formula, space group, method, result, experimental value
B4Ge2Mo5Ti5, Cm, "PBEsol, quasi-harmonic to first order, at constant pressure", heat capacity at constant pressure at 300 K by PBEsol 333 J/(mol K), -
VRuAs, F-43m, "r²SCAN, harmonic", ratio of the lowest phonon gap's upper edge to its lower (1 if there is no gap) by r2SCAN 1.03; zero-point energy by r2SCAN 39.7 meV per atom; vibrational entropy at 298 K by r2SCAN 81.0 J/(mol K), -
Zn3CdTe4, P-43m, PBEsol, mean linear thermal expansion coefficient at 300 K 7.566 10⁻⁶/K; mean Grüneisen parameter at 300 K 0.812; heat capacity at constant pressure at 300 K 194.00 J/(mol K); entropy at 298.15 K 340.24 J/(mol K), -
yttrium technetium nickel silicide (Y3Tc5NiSi6), F222, "PBEsol, quasi-harmonic to first order, at constant pressure", heat capacity at constant pressure at 300 K by PBEsol 344 J/(mol K), -
hawleyite (CdS), -, PBEsol, mean Grüneisen parameter at 300 K 0.464; heat capacity at constant pressure at 300 K 46.36 J/(mol K); entropy at 298.15 K 72.58 J/(mol K), "CdS (P63mc): Grüneisen parameter 0.49 (298 K), heat capacity 47.3 J/(mol K) (298.15 K, evaluated compilation), standard entropy 17 cal/(mol K) (298.16 K)"
zincblende GaP, F-43m, PBEsol, mean linear thermal expansion coefficient at 300 K 4.879 10⁻⁶/K; mean Grüneisen parameter at 300 K 0.691; heat capacity at constant pressure at 300 K 43.74 J/(mol K); entropy at 298.15 K 52.56 J/(mol K), "linear thermal expansion coefficient 5.3 10⁻⁶/K (cubic), Grüneisen parameter 0.76 (high-temperature value, thermal expansion), heat capacity 43.8 J/(mol K) (298 K), standard entropy 53.2 J/(mol K) (298 K)"
Li-Mg-In compound Li2MgIn, Fm-3m, "PBEsol, quasi-harmonic to first order, at constant pressure, with the electrons' part, if any", heat capacity at constant pressure at 300 K by PBEsol 94.8 J/(mol K), -
barium cadmium arsenide (BaCd2As2), C2/m, PET-OMAD-S (machine-learned potential), mean linear thermal expansion coefficient at 300 K 17.54 10⁻⁶/K; mean Grüneisen parameter at 300 K 1.648; heat capacity at constant pressure at 300 K 124.65 J/(mol K); entropy at 298.15 K 219.80 J/(mol K), -